[r²SCAN+U] Pb2MgFeO6 (R3): energy above the convex hull = 73 meV atom⁻¹, DOS at EF = 0.05 per eV per atom, unrenormalised electronic heat capacity coefficient = 1.1 mJ/(mol K²), mass density = 7.96 g/cm^3, SOC-corrected formation energy = -1.541 eV atom⁻¹
[r2SCAN] Al4TaSc (F-43m): energy above the convex hull = 44 meV atom⁻¹, crystal binding energy relative to isolated atoms = 4.79 eV atom⁻¹, DOS at EF = 0.10 per eV per atom, unrenormalised electronic heat capacity coefficient = 1.44 mJ/(mol K²), mass density = 5.58 g/cm^3, SOC-corrected formation energy = -0.398 eV atom⁻¹
[r2SCAN] Cu2Y (Imma): energy above the convex hull = 0.0 meV atom⁻¹, crystal binding energy relative to isolated atoms = 4.21 eV atom⁻¹, DOS at EF = 0.61 per eV per atom, unrenormalised electronic heat capacity coefficient = 4.32 mJ/(mol K²), mass density = 6.78 g/cm^3; vs observed: Sommerfeld coefficient = 8.19 mJ/(mol K²) (from 1.5 to 300 K, from the heat capacity, on a polycrystal)
[r2SCAN] TaTi7C8 (Fm-3m): energy above the convex hull = 0.0 meV atom⁻¹, crystal binding energy relative to isolated atoms = 7.33 eV atom⁻¹, DOS at EF = 0.17 per eV per atom, unrenormalised electronic heat capacity coefficient = 6.2 mJ/(mol K²), mass density = 6.19 g/cm^3, SOC-corrected formation energy = -0.979 eV atom⁻¹
[r2SCAN] Fe2Sc2Pa (Immm): energy above the convex hull = 61 meV atom⁻¹, crystal binding energy relative to isolated atoms = 4.79 eV atom⁻¹, DOS at EF = 0.56 per eV per atom, unrenormalised electronic heat capacity coefficient = 6.60 mJ/(mol K²), mass density = 8.01 g/cm^3, SOC-corrected formation energy = -0.041 eV atom⁻¹
[r2SCAN] Pb2Pd3As (Cmc21): energy above the convex hull = 0.0 meV atom⁻¹, crystal binding energy relative to isolated atoms = 3.82 eV atom⁻¹, DOS at EF = 0.30 per eV per atom, unrenormalised electronic heat capacity coefficient = 4.20 mJ/(mol K²), mass density = 11.11 g/cm^3, SOC-corrected formation energy = -0.334 eV atom⁻¹
[r2SCAN] InSr4Si (C2/c): energy above the convex hull = 65 meV atom⁻¹, crystal binding energy relative to isolated atoms = 2.76 eV atom⁻¹, DOS at EF = 0.33 per eV per atom, unrenormalised electronic heat capacity coefficient = 4.68 mJ/(mol K²), mass density = 3.56 g/cm^3
[r²SCAN+rVV10] Ag2HBr4 (P-1): energy above the convex hull = 33 meV atom⁻¹, crystal binding energy relative to isolated atoms = 2.39 eV atom⁻¹, DOS at EF = 0.51 per eV per atom, unrenormalised electronic heat capacity coefficient = 8.47 mJ/(mol K²), mass density = 5.09 g/cm^3
[r2SCAN] GaPtLaCa (Amm2): energy above the convex hull = 70 meV atom⁻¹, crystal binding energy relative to isolated atoms = 4.50 eV atom⁻¹, DOS at EF = 0.73 per eV per atom, unrenormalised electronic heat capacity coefficient = 6.84 mJ/(mol K²), mass density = 7.20 g/cm^3, SOC-corrected formation energy = -0.853 eV atom⁻¹
[r²SCAN+U] CrCoMg14O16 (P4/mmm): energy above the convex hull = 58 meV atom⁻¹, DOS at EF = 0.04 per eV per atom, unrenormalised electronic heat capacity coefficient = 3.5 mJ/(mol K²), mass density = 3.92 g/cm^3
[r2SCAN] Sr2Ag3GaSn4 (P-4m2): energy above the convex hull = 12 meV atom⁻¹, crystal binding energy relative to isolated atoms = 3.19 eV atom⁻¹, DOS at EF = 0.27 per eV per atom, unrenormalised electronic heat capacity coefficient = 6.3 mJ/(mol K²), mass density = 6.84 g/cm^3, SOC-corrected formation energy = -0.380 eV atom⁻¹
[r2SCAN] Au2Cu3 (C2/m): energy above the convex hull = 18 meV atom⁻¹, crystal binding energy relative to isolated atoms = 3.74 eV atom⁻¹, DOS at EF = 0.27 per eV per atom, unrenormalised electronic heat capacity coefficient = 3.20 mJ/(mol K²), mass density = 13.83 g/cm^3, SOC-corrected formation energy = -0.044 eV atom⁻¹
[r2SCAN] Sn3RhCo2 (Cmmm): energy above the convex hull = 87 meV atom⁻¹, crystal binding energy relative to isolated atoms = 4.23 eV atom⁻¹, DOS at EF = 0.32 per eV per atom, unrenormalised electronic heat capacity coefficient = 4.50 mJ/(mol K²), mass density = 8.86 g/cm^3, SOC-corrected formation energy = -0.114 eV atom⁻¹
[r2SCAN] LiPdAl2 (Fm-3m): energy above the convex hull = 0.0 meV atom⁻¹, crystal binding energy relative to isolated atoms = 3.87 eV atom⁻¹, DOS at EF = 0.22 per eV per atom, unrenormalised electronic heat capacity coefficient = 2.04 mJ/(mol K²), mass density = 4.99 g/cm^3
[r2SCAN] Mn3NiRh2As3 (Amm2): energy above the convex hull = 11 meV atom⁻¹, crystal binding energy relative to isolated atoms = 4.23 eV atom⁻¹, DOS at EF = 0.41 per eV per atom, unrenormalised electronic heat capacity coefficient = 8.73 mJ/(mol K²), mass density = 8.28 g/cm^3
[r2SCAN] Pd3RhSb2 (C2/m): energy above the convex hull = 115 meV atom⁻¹, crystal binding energy relative to isolated atoms = 4.16 eV atom⁻¹, DOS at EF = 0.59 per eV per atom, unrenormalised electronic heat capacity coefficient = 8.40 mJ/(mol K²), mass density = 10.58 g/cm^3, SOC-corrected formation energy = -0.343 eV atom⁻¹